Task: estimate the DFT-HSE06 result for SrGaBO₄ (Cc, No. 9).
Answer: calculated minimum direct energy gap 5.69 eV

Task: estimate the DFT-r2SCAN result for Pd₂Sb (I4/mmm, No. 139).
Answer: magnetic moment 0.00 μB per atom

Q: What does r2SCAN+rVV10 give for Cu2B2SeS3 (C2)?
A: The calculated bandgap energy is 1.75 eV.

Q: What does DFT-PBEsol give for ordered Na₀.₂₅Li₁.₇₅Se (P4̄3m, No. 215)?
A: The electron band mass is 0.40 mₑ.

Task: estimate the r2SCAN+D4 result for Hg₂TaOF₅ (P1̄, No. 2).
Answer: E_f -2.55 eV per atom

Q: What does the learned potential PET-MAD (on structures that it relaxed and DFT didn't) give for cuprous bromide (Pa3̄, No. 205) (ion: Cu, by: vacancy)?
A: The MLIP energy barrier for copper migration via the vacancy mechanism is 0.14 eV and the ML-potential V_Cu diffusion barrier E_mig for transport in all three directions is 0.14 eV.

Task: estimate the DFT-r2SCAN result for ReO(PO₄) (P4/n, No. 85) (no spin).
Answer: E_f -1.91 eV per atom

Task: estimate the r2SCAN+rVV10 result for CsTaB₆O₁₂ (R3̄c, No. 167).
Answer: magnetic moment 0.00 μB per atom

Task: estimate the HSE06@PBE result for Tl2SiF6 (Fm-3m).
Answer: calculated bandgap energy 6.04 eV

Task: estimate the r2SCAN+rVV10 result for NaTaOCl4 (C2).
Answer: mass density 3.86 g/cm3, energy above the lowest-energy combination of other phases 14 meV per atom and E_coh 4.60 eV per atom

Q: What does AM05 give for Ag (Fm-3m) (at 1.5 GPa)?
A: The average electron speed at the Fermi level is 14.20 10⁵ m/s, the direction-averaged Drude plasma frequency is 9.271 eV and the bulk resistivity × MFP, directional mean is 8.270 10⁻¹⁶ Ω m².
In the lab, Ag (Fm-3m) at ambient pressure shows a plasma energy of 9.01 eV.

Task: estimate the PET-OMAD-S+D3(BJ) (machine-learned potential) result for a two-dimensional crystal of MoSeTe (P6₃mc, No. 186) (1 layer).
Answer: energy of cleavage 1.01 J/m2

Task: estimate the r2SCAN, of the electrons alone, at long wavelengths result for KAuSe₂ (P4/mbm, No. 127).
Answer: birefringence magnitude 1.202 and refr. index 2.730

Q: What does DFT-PBE give for δ-titanium dihydride (Fm3̄m, No. 225) (at 6 GPa)?
A: The lowest zone-centre optic mode frequency (negative when imaginary) is 1169 cm⁻¹.

Task: estimate the DFT-HSE06 result for ordered Ba₅Te₄I₄.₅Cl₁.₅ (P4, No. 75).
Answer: calculated bandgap energy 1.60 eV

Task: estimate the LDA result for the −1% strained diamond (111) surface with a mixed 1:1:1 F/H/NC termination.
Answer: energy change upon grafting 0.663 eV per site, IP 8.84 eV and electron affinity (EA) 4.69 eV

Q: What does PBE0 give for Lu₄B₂O₉ (Cm, No. 8)?
A: The calculated minimum direct energy gap is 6.69 eV, the mass density is 8.45 g/cm3 and the energy above the lowest-energy combination of other phases is 60 meV per atom.

Task: estimate the r2SCAN+rVV10 result for ordered Sn₀.₅Ge₀.₅Se₂ (P3̄m1, No. 164) (+2.4% uniaxial strain along [0001]).
Answer: calculated E_g (direct) 0.667 eV

Task: estimate the SCAN result for Li₃La (Pm3̄m, No. 221).
Answer: D(E) averaged from about 0.2 eV below to about 0.2 eV above E_F 1.324 states/eV per atom, average electron speed at the Fermi level 1.322 10⁵ m/s and structural energy difference relative to the Fm3̄m form 78.16 meV per atom

Q: What does DFT-PBEsol give for VNbCN (P3m1)?
A: The intrinsic resistivity at 300 K is 22.4 μΩ-cm.

Q: What does DFT-r2SCAN give for Th₃NiIr₂Ga₃ (P6̄2m, No. 189)?
A: The compression modulus is 131 GPa.

Task: estimate the MACE-MPA-0 (machine-learned potential) result for rutile germanium oxide (started as Pnnm).
Answer: V/N 9.7 Å³ per atom
Experimentally, it has a volume of 9.26 Å³/atom (diffraction).

Task: estimate the DFT-r2SCAN result for CaAcAgSi₂ (Cmcm, No. 63).
Answer: E_f -0.56 eV per atom

Task: estimate the DFT-PBE result for YPd₂Cd (Fm3̄m, No. 225).
Answer: E_f -0.73 eV per atom

Q: What does DFT-r2SCAN give for Zr₃SiO₈ (I4̄2m, No. 121)?
A: The shear elastic modulus is 40.1 GPa and the Young's modulus E is 114 GPa.

Task: estimate the DFT-r2SCAN result for MgPdSn (P6̄2m, No. 189).
Answer: mass density 7.31 g/cm3, energy above the lowest-energy combination of other phases 31 meV per atom, E_coh 3.54 eV per atom and DOS at the Fermi level 0.28 per eV per atom

Task: estimate the MEAM (force field) result for MnCo₃ (P4/mmm, No. 123).
Answer: Hill shear modulus 71.21 GPa, isotropic Young's modulus in the Voigt–Reuss–Hill (VRH) scheme 189.3 GPa, maximum phonon frequency at Γ (simulation cell) 241.9 cm⁻¹, Poisson's ratio ν_H in the Hill approximation 0.330, speed of sound (longitudinal, polycrystalline) 5.719 km/s and polycrystalline transverse sound velocity 2.884 km/s

Q: What does PET-OMat-S (machine-learned potential) give for β-LiAg (Pm3̄m, No. 221) (+2% biaxial strain in the (110) plane)?
A: The lowest zone-centre optic mode frequency (negative when imaginary) is 276.0 cm⁻¹.

Task: estimate the DFT-PBEsol result for Ca₂PI (R3̄m, No. 166) (at 2 GPa).
Answer: lowest zone-centre optic mode frequency (negative when imaginary) 83.88 cm⁻¹, lattice thermal conductivity at 300 K, averaged over x, y and z 3.462 W/(m K), κ_lat ⊥ c at 300 K 3.871 W/(m K), lattice thermal conductivity κ_L along c at 300 K 2.644 W/(m K) and average lattice thermal conductivity of the isotopically pure crystal at 300 K 3.475 W/(m K)

Q: What does DFT-r2SCAN give for NaIrSi₃ (I4mm, No. 107)?
A: The mass density is 5.98 g/cm3, the E_coh is 4.72 eV per atom and the DOS at the Fermi level is 0.331 per eV per atom.

Q: What does r2SCAN+D4 give for Ge₅As₄Te₅ (R3m, No. 160)?
A: The E_f is 0.01 eV per atom.

Q: What does DFT-r2SCAN give for CoV2S4 (C2/m)?
A: The mass density is 4.24 g/cm3, the energy above the lowest-energy combination of other phases is 30 meV per atom, the E_coh is 4.72 eV per atom and the DOS at the Fermi level is 0.06 per eV per atom.